Simulation summary

With r²SCAN+rVV10, we obtain for Cs2CuSb in Cmcm an average volume per atom of 39 Å³/atom.
Calculations on tellurium dibromide (TeBr2) in P1 with r²SCAN+rVV10 yield an average volume per atom of 33 Å³/atom.
Calculations on ordered AlP0.75Sb0.25 in Amm2 (-1.2% uniaxial strain along [100]) with GFN1-xTB (tight binding) yield an average volume per atom of 22 Å³/atom.
With PBEsol, we obtain for CsNa2RhCl6 in R-3 (at 2 GPa) an average volume per atom of 27 Å³/atom.
Calculations on Y3O2N in Pnma with r²SCAN yield an average volume per atom of 14 Å³/atom.
Calculations on Sc2CoNi3Si4 in P-4m2 with r²SCAN yield an average volume per atom of 14 Å³/atom.
With bond-order (force field), we obtain for zinc-blende cadmium selenide in F-43m an average volume per atom of 28 Å³/atom. In experiments on CdSe (P63mc), the volume is 28.05 Å³/atom (diffraction).
Calculations on Ta3Pd2 in I4/mmm with r²SCAN yield an average volume per atom of 17 Å³/atom.
With r²SCAN, we obtain for a configurationally random alloy of Si0.119Sn0.881O2 in P42/mnm an average volume per atom of 12 Å³/atom.
Calculations on LaPtInGa2 in P4/nmm with r²SCAN yield an average volume per atom of 22 Å³/atom.
Calculations on A15 V3Sn in Pm-3n (-1.5% uniaxial strain along [110]) with r²SCAN yield an average volume per atom of 15 Å³/atom. Experiment gives unstrained V3Sn (Pm-3n) a volume of 15.39 Å³/atom (diffraction).
With r²SCAN, we obtain for Mo3N2 in R-3c an average volume per atom of 11 Å³/atom.